{"compound": "cubic LiHfPd2", "space_group": "Fm-3m, no. 225", "method": "DFT (PBEsol)", "DOS within ~0.2 eV of EF [states/eV per atom]": 0.603, "average band velocity magnitude at EF [10⁵ m/s]": 5.915, "isotropic shear modulus μ (Hill approximation) [GPa]": 12.01, "Young's modulus E in the Hill approximation [GPa]": 34.98, "elastic constant C11 [GPa]": 133.3, "elastic constant C12 [GPa]": 132.1}
{"compound": "hexagonal ZnCu", "space_group": "P-6m2, no. 187", "method": "PBEsol+SOC", "DOS within ~0.2 eV of EF [states/eV per atom]": 0.302}
{"compound": "orthorhombic CuAl7", "space_group": "Cmmm, no. 65", "method": "DFT (LDA)", "DOS within ~0.2 eV of EF [states/eV per atom]": 0.343}
{"compound": "D03 Fe3Ga", "system": "shear strain of +2.25% between the [001] and [110] directions", "experiment": "unstrained Fe3Ga (Fm-3m): ordered moment = 2.5 μB (for Fe)", "method": "DFT (r2SCAN)", "DOS within ~0.2 eV of EF [states/eV per atom]": 0.882, "average band velocity magnitude at EF [10⁵ m/s]": 3.010, "spin polarisation near the Fermi level [%]": -62.75, "largest atomic spin magnetic moment [Bohr magnetons]": 2.716, "E_strain [meV per atom]": 0.598, "τ [GPa]": 1.244}
{"compound": "cubic TaPd7", "space_group": "Fm-3m, no. 225", "method": "DFT (PBEsol)", "DOS within ~0.2 eV of EF [states/eV per atom]": 0.804}
{"compound": "monoclinic CoCu2Al8", "space_group": "C2/m, no. 12", "system": "(001) surface, 14.9 Å thick film", "method": "DFT (r2SCAN)", "DOS within ~0.2 eV of EF [states/eV per atom]": 0.323}
{"compound": "orthorhombic NbCoAl", "space_group": "Pnma, no. 62", "system": "(010) surface, 3.9 Å thick film", "method": "hybrid DFT (HSE06)", "DOS within ~0.2 eV of EF [states/eV per atom]": 0.397}
{"compound": "orthorhombic TaVNi6", "space_group": "Cmmm, no. 65", "method": "PBEsol+SOC", "DOS within ~0.2 eV of EF [states/eV per atom]": 0.558}